Computed values

formula & space group & method & remark & result & experiment \\
\hline
Na2WO4 & Fd-3m & HSE06 & - & calculated min. direct gap 6.76 eV; calculated band gap with SOC 6.75 eV; calculated E$_{g}$^dir (with SOC) 6.75 eV & - \\
triclinic C$_{6}$H$_{17}$GeN$_{3}$S$_{3}$ & No. 2 & HSE06 & - & calculated min. direct gap 4.14 eV; calculated band gap with SOC 4.07 eV & - \\
orthorhombic K$_{4}$SnSe$_{4}$ & No. 62 & HSE06 & - & calculated min. direct gap 2.67 eV; calculated band gap with SOC 2.62 eV; calculated E$_{g}$^dir (with SOC) 2.62 eV & - \\
monoclinic NpPuO$_{5}$ & No. 15 & HSE06 & - & calculated min. direct gap 2.37 eV & - \\
orthorhombic Lu$_{2}$IBr$_{5}$ & No. 22 & HSE06 & - & calculated min. direct gap 4.67 eV & - \\
monoclinic NaYbP$_{2}$O$_{7}$ & No. 14 & r²SCAN & - & calculated min. direct gap 1.05 eV; calculated band gap with SOC 0.86 eV & - \\
trigonal LiCaAlF$_{6}$ (lithium calcium aluminum fluoride) & No. 163 & HSE06 & - & calculated min. direct gap 10.36 eV & band gap = 12.65 eV (single crystal, synchrotron VUV reflection and luminescence excitation spectra) \\
triclinic C$_{12}$H$_{16}$NiS$_{8}$ & No. 1 & r2SCAN+rVV10 & - & calculated min. direct gap 0.21 eV & - \\
RbNa2BS3 & Pmmn & HSE06 & - & calculated min. direct gap 3.63 eV; calculated band gap with SOC 3.51 eV & - \\
triclinic RbCuTe$_{3}$ & No. 2 & HSE06 & - & calculated min. direct gap 1.03 eV; theoretical density 5.19 g/cm3; decomposition energy (negative if stable) 51 meV per atom & - \\
orthorhombic GeH$_{4}$ (germane) & No. 19 & HSE06 & - & calculated min. direct gap 7.22 eV; calculated band gap with SOC 7.19 eV & - \\
tetragonal CaNd$_{2}$Te$_{4}$ & No. 122 & HSE06 & 4f levels left out & calculated min. direct gap 1.73 eV & - \\
trigonal RbCaCeBr$_{6}$ & No. 163 & HSE06 & - & calculated min. direct gap 4.82 eV & - \\
Cu3SF & P31c & HSE06+D3 & - & calculated min. direct gap 1.57 eV; theoretical density 5.71 g/cm3 & - \\
Ca2BiI & I41/amd & r2SCAN+rVV10 & - & calculated min. direct gap 1.28 eV & - \\
monoclinic Ba$_{3}$CaMo$_{2}$O$_{9}$ & No. 5 & HSE06 & - & calculated min. direct gap 1.37 eV & - \\
monoclinic Cs$_{3}$Rb$_{2}$KF$_{6}$ & No. 12 & r²SCAN & - & calculated min. direct gap 6.36 eV & - \\
tetragonal silver tantalate & - & r²SCAN & - & calculated min. direct gap 2.09 eV; calculated band gap with SOC 2.02 eV & - \\
monoclinic NaSnClF$_{2}$ & No. 11 & HSE06 & - & calculated min. direct gap 4.71 eV; calculated band gap with SOC 4.47 eV; calculated E$_{g}$^dir (with SOC) 4.67 eV & - \\
triclinic CsZr$_{2}$I$_{5}$ & No. 2 & HSE06 & - & calculated min. direct gap 0.90 eV & - \\
monoclinic CsMo$_{2}$O$_{3}$(PO$_{4}$)$_{2}$ & No. 14 & HSE06 & - & calculated min. direct gap 2.49 eV & - \\
rhombohedral Li$_{6}$OsO$_{6}$ & No. 148 & HSE06 & - & calculated min. direct gap 1.47 eV & - \\
β-ruthenium tetraphosphide & No. 2 & r2SCANh & - & calculated min. direct gap 2.08 eV & band gap = 0.64 eV (h, triclinic, powder, 400 to 550 K, thermal gap, twice the resistivity activation energy, resistivity vs temperature) \\
orthorhombic Ba$_{2}$AgNpS$_{5}$ & No. 36 & HSE06 & - & calculated min. direct gap 1.10 eV & - \\